- Ni<sub>2</sub>La<sub>3</sub>B<sub>2</sub>N<sub>3</sub> (No. 139): r²SCAN (remark: metallic, and in good metals electrons carry most of the heat) Wiedemann–Franz electronic thermal conductivity at 300 K 26 W m⁻¹ K⁻¹, bulk-to-shear modulus ratio 2.13, longitudinal sound velocity 5.93 km/s, transverse speed of sound 3.18 km/s, average sound velocity 3.56 km/s, Debye temperature θ<sub>D</sub> 439 K, κ<sub>min</sub> 1.2 W m⁻¹ K⁻¹ [expt.: Debye temperature 303 K (polycrystal, calorimetric, T^3 term of the normal-state heat capacity in 9 T)]
- CuRu<sub>3</sub>Zr<sub>4</sub> (No. 47): r²SCAN average QTAIM charge of Zr 1.49 e, average QTAIM charge of Ru -1.64 e, average QTAIM charge of Cu -1.04 e
- ZnCu<sub>3</sub>La<sub>4</sub> (No. 25): r²SCAN partial DOS of La 5d states at E<sub>F</sub> per eV and La atom 1.27, partial DOS of La 4f states at E<sub>F</sub> per eV and La atom 0.12, partial DOS of Cu 3d states at E<sub>F</sub> per eV and Cu atom 0.093, partial DOS of Zn 3d states at E<sub>F</sub> per eV and Zn atom 0.011
- PdCu<sub>3</sub>K<sub>2</sub>F<sub>12</sub> (No. 5): r2SCAN+U mean K Bader volume 23.2 Å³, mean Cu Bader volume 9.0 Å³, mean Pd Bader volume 10.5 Å³, mean F Bader volume 15.0 Å³
- AlGeTe (R-3m), at 300 K: r2SCAN+rVV10 50% quantile of the κ<sub>L</sub>-weighted phonon frequency distribution 53 cm^-1, 90% quantile of the κ<sub>L</sub>-weighted phonon frequency distribution 97 cm^-1
- Ca2SiS4 (Pnma), interstitial Si: DD-RSH-CAM acceptor ionization energy (-/0) 3.58 eV, trap depth E<sub>c</sub> − E<sub>t</sub> (-/0) 1.71 eV, trap level E<sub>t</sub> − E<sub>v</sub> (2-/-) 4.30 eV, trap depth E<sub>c</sub> − E<sub>t</sub> (2-/-) 0.98 eV
- ScAlB<sub>2</sub>O<sub>6</sub> (No. 148), (01-12) face, BO-terminated, with 2 O beneath: r²SCAN vertical relaxation of surface oxygen (negative towards the centre of the slab) -0.17 Å, vertical relaxation of surface boron (negative towards the centre of the slab) -0.53 Å
- AgY<sub>4</sub>Se<sub>2</sub>S (No. 10): r²SCAN hyperbolic window width 0.00 eV, average imaginary part of the interband relative permittivity (800–2500 nm) 23